Simulation summary

Task: estimate the r2SCAN+rVV10 result for a ZrSiO4 (110)/SrHCl (001) junction.
Answer: W_sep 0.22 J m⁻², shortest nearest-neighbor distance across the interface 2.75 Å and interfacial dipole -0.03 eV

Task: estimate the r²SCAN result for EuSnSbO6 (space group P312) (remark: without LO-TO splitting).
Answer: maximum zone-center phonon frequency (no LO-TO splitting) 667 cm^-1

Q: What does HSE06+SOC give for mobile holes (h⁺) in BiAuOS (space group C2/m)?
A: The max. power factor/τ (T = 300 K) is 11 ×10¹⁰ W/(m K² s), the max. power factor/τ (T = 600 K) is 25 ×10¹⁰ W/(m K² s) and the max. power factor/τ (T = 900 K) is 40 ×10¹⁰ W/(m K² s).

Task: estimate the HSE12 result for NbMn2Ga (space group Fm-3m) (↑↓↑↓ spin stacking of (110) planes).
Answer: atomic volume 15.8 Å³/atom

Q: What does r2SCAN+SOC give for TlCu3Se2 (space group C2/m) (remark: The undoped crystal's own electrons and holes change the coefficient by 10 μV/K or more up to 10¹⁹ per cm³ at 300 K, up to 10²⁰ at 600 K and up to 10²⁰ at 900 K, and the second set's often at heavier doping and lower temperature too. Those values, of which some even have their sign reversed, hang on the gap, and on giving electrons and holes the same relaxation time. r2SCAN usually makes a gap too narrow. HSE06 gives these bands a gap of 0.62 eV)?
A: The thermopower S at 300 K (undoped, direction of third-highest electrical conductivity) is -247 uV/K, the thermopower S at 600 K (undoped, direction of third-highest electrical conductivity) is -247 uV/K and the thermopower S at 900 K (undoped, direction of third-highest electrical conductivity) is -227 uV/K.

Task: estimate the r2SCAN+rVV10 result for BaScP (space group P4/nmm).
Answer: electronic DOS at the Fermi energy 0.63 per eV per atom

Task: estimate the r²SCAN result for PrMnGe (space group P4/nmm).
Answer: G 52.0 GPa, modulus of elasticity 126 GPa, Poisson's coefficient ν 0.21, ρ 6.72 g/cm^3, B 73.8 GPa and universal anisotropy index (5G_V/GR + KV/KR − 6) 0.12

Q: What does r2SCAN+U+rVV10 give for KVSbI6 (space group P312)?
A: The absolute value of the nuclear quadrupole coupling constant of vanadium is 0.126 MHz, the highest ν_NQR(V) is 0.027 MHz, the electric field gradient Vzz at Sb is 1.10 ×10²¹ V/m², the antimony electric field gradient (EFG) asymmetry parameter is 0.14, the absolute value of the nuclear quadrupole coupling constant of antimony is 14.5 MHz and the highest ν_NQR(Sb) is 4.32 MHz.

Q: What does r2SCAN+rVV10 with HSE06 band edges give for F-43m AlP(110) on Ibam SiS2(010)?
A: The valence band offset ΔEv (positive if lower in SiS2) is 0.755 eV and the conduction band offset ΔEc (positive if lower in SiS2) is -0.856 eV.

Task: estimate the r2SCAN+rVV10 result for a Pt (110)/NbTe4 (100) junction, fit 3.
Answer: W_sep 2.11 J m⁻², shortest nearest-neighbor distance across the interface 2.50 Å and contact potential Vc 0.549 eV

Task: estimate the HSE result for half-Heusler LiGaSi.
Answer: computed Eg^dir 2.14 eV and computed band gap with SOC 0.52 eV

Q: What does GGA-PBEsol give for Ca2AuP (space group R3m) (remark: doubtful)?
A: The static dielectric constant κ is 20.0.

Q: What does r²SCAN give for BaCu2Sb2 (space group C2/m)?
A: The bare conduction-electron plasma energy Ep is 3.73 eV, the smallest principal Drude plasma energy ħω_p is 2.35 eV, the energy of the lowest plasmon mode is 12.18 eV, the opaque-surface solar absorptance α_sol is 52 %, the daylight transmission at 10 nm thickness is 34 % and the bandwidth of hyperbolic dispersion is 0.07 eV.

Q: What does r2SCAN+U give for Rb2MnP4O12 (space group P2_1/c)?
A: The electron occupation of the 4p subshell per rubidium atom is 6.0, the band center ε_4p − E_VBM of occupied Rb states is -9.24 eV, the electron occupation of the 3d subshell per manganese atom is 5.1, the band center ε_3d − E_VBM of occupied Mn states is -1.60 eV, the electron occupation of the 3p subshell per phosphorus atom is 1.1 and the band center ε_3p − E_VBM of occupied P states is -6.49 eV.

Q: What does r²SCAN give for NaLuS2 (space group R-3m)?
A: The atomic volume is 21.6 Å³/atom.
In the lab, it shows a volume of 21.69 Å³/atom (300 K, diffraction).

Task: estimate the GGA-PBEsol result for CsRbSeF6 (space group P3m1).
Answer: minimum optical phonon frequency ω_min at the Γ point (imaginary modes negative) 47.31 cm^-1

Task: estimate the r²SCAN result for V2IrC (space group R3m).
Answer: bulk modulus 291 GPa

Task: estimate the DFT-LDA result for LiTaTe2 (space group P6_3/mmc) (remark: without LO-TO splitting).
Answer: maximum zone-center phonon frequency (no LO-TO splitting) 364 cm^-1

Q: What does r²SCAN give for Pr2Fe17C3 (space group R-3m)?
A: The electronic DOS at the Fermi energy is 0.46 per eV per atom.

Q: What does r²SCAN give for CrRh2O6 (space group P4_2/mnm)?
A: The TC is 250 K, the magnetic ordering temperature in the mean-field approximation is 333 K, the Curie–Weiss θ is 333 K and the magnon energy bandwidth is 134 meV.

Task: estimate the r2SCAN+rVV10 result for the (010) face of ordered Hg0.75Cd0.25Se (space group Pmn2_1) (outermost layer Hg2Se2, subsurface HgCdSe2).
Answer: outward relaxation of surface Se atoms relative to the slab center 0.26 Å and outward relaxation of surface Hg atoms relative to the slab center -0.68 Å

Q: What does MACE-MPA-0 (machine-learned potential) give for Ba2AuInO4 (space group P4/mmm)?
A: The atomic volume is 19.1 Å³/atom.

Task: estimate the HSE06+SOC result for the InAs1−xPx (x = 0.3125)–GaAs0.125P0.125Sb0.75 heterointerface on a (110) InP substrate.
Answer: conduction band offset ΔEc (positive if lower in InAs0.6875P0.3125) 0.664 eV, valence band offset ΔEv (positive if lower in GaAs0.125P0.125Sb0.75) -0.587 eV, computed Eg(InAs0.6875P0.3125) 0.660 eV and computed Eg(GaAs0.125P0.125Sb0.75) 0.737 eV

Q: What does r²SCAN give for Y2Ni4As3P (space group P-4m2)?
A: The C11 is 199 GPa, the C12 is 101 GPa, the C13 is 106 GPa, the C33 is 220 GPa, the C44 is 62.9 GPa and the C66 is 42.1 GPa.

Q: What does r2SCAN+rVV10 shifted to the HSE06 gap give for YOI (space group P4/nmm)?
A: The ordinary refractive index at 589 nm is 2.23 and the nc(589 nm) is 2.09.

Q: What does r²SCAN give for Hf5Si3 on 4H-SiC(000-1)?
A: The areal energy density of the interface is 1.71 J m⁻².

Q: What does r²SCAN give for Mn4Ni15Al (space group P4/mmm)?
A: The magnetic moment at the Al site is -0.05 Bohr magnetons.

Task: estimate the HSE result for InSn2SbSe5 (space group Cmc2_1).
Answer: computed Eg^dir 1.38 eV, computed band gap with SOC 1.10 eV and computed lowest direct energy gap with spin–orbit effects 1.29 eV

Task: estimate the PBEsol+DMFT result for VMo2O8 (space group C2/m) (lattice parameters set to TaMo2O8 values).
Answer: computed energy band gap 0.00 eV

Q: What does r²SCAN give for Pr3Cu4Si4 (space group Immm) (remark: 4f moments left out)?
A: The net magnetization is 0.00 μB per atom.

Q: What does r2SCAN+rVV10 give for KPuTe4 (space group P4/nbm)?
A: The in-plane electron effective mass m*ab is 3.7 m_e.

Q: What does TASK give for a neutral O vacancy (next to 1 Fe) in ScBiFe2O6 (space group Amm2) (30-atom cell) (remark: not the ground state)?
A: The total spin moment per cell is 28 Bohr magnetons and the highest spin magnetic moment among all atomic sites is 4.134 Bohr magnetons.